Simulation summary

Formula & Symmetry & Theory & Result & observed \\
\hline
YCuP$_{2}$ & #129 & r2SCAN & ρ 5.28 g cm⁻³; E$_{hull}$ (compound itself excluded from the hull) 29 meV atom⁻¹; cohesive energy 4.68 eV atom⁻¹; total density of states (TDOS) at E$_{F}$ 0.22 per eV per atom & - \\
YScP$_{2}$O$_{8}$ & #119 & PET-OMAD-S (machine-learned potential) & Voigt–Reuss–Hill shear modulus 70.66 GPa; VRH-averaged elastic modulus E 182.7 GPa; ω$_{max}$(Γ) of the simulation cell 1072 1/cm; mixing enthalpy with respect to I41/amd YPO$_{4}$ and I41/amd ScPO$_{4}$ 18.00 meV atom⁻¹; polycrystalline Poisson's ratio ν (Hill average) 0.292; longitudinal acoustic velocity (polycrystalline average) 7.762 km/s & - \\
AcRh$_{3}$B$_{2}$ & #191 & r2SCAN & ρ 10.89 g cm⁻³; E$_{hull}$ (compound itself excluded from the hull) 59 meV atom⁻¹; cohesive energy 6.00 eV atom⁻¹; total density of states (TDOS) at E$_{F}$ 0.46 per eV per atom & - \\
LaAlO$_{3}$ & #187 & PBEsol & mean atomic volume 16.3 Å³/atom & LaAlO3 (Pm-3m): volume 11.08 Å³/atom (diffraction) \\
Mo$_{2}$ZrCN$_{2}$ & #156 & r2SCAN+SOC & density of states within about 0.2 eV of the Fermi energy 0.482 states/eV per atom & - \\
Fe$_{4}$NbO$_{8}$ & #9 & r2SCAN+U & ρ 4.99 g cm⁻³; E$_{hull}$ (compound itself excluded from the hull) 44 meV atom⁻¹ & - \\
Cu$_{9}$O$_{8}$ & #2 & r2SCAN & magnetic moment per atom 0.00 Bohr magnetons per atom & - \\
Th$_{5}$O$_{8}$Te$_{2}$ & #139 & PBEsol & ρ 9.92 g cm⁻³ & - \\
Ag$_{3}$F$_{8}$ & #12 & r2SCAN & ρ 4.29 g cm⁻³; E$_{hull}$ (compound itself excluded from the hull) 25 meV atom⁻¹; cohesive energy 2.62 eV atom⁻¹ & - \\
K$_{2}$Te & #225 & PBEsol+D3 & mean atomic volume 43.2 Å³/atom & volume 45.15 Å³/atom (diffraction) \\
UGeV$_{2}$O$_{10}$ & #15 & r2SCAN & computed VBM–CBM gap 2.26 eV & - \\
LiReO$_{3}$ & #161 & r2SCAN & ρ 8.02 g cm⁻³; cohesive energy 5.39 eV atom⁻¹; total density of states (TDOS) at E$_{F}$ 0.33 per eV per atom & - \\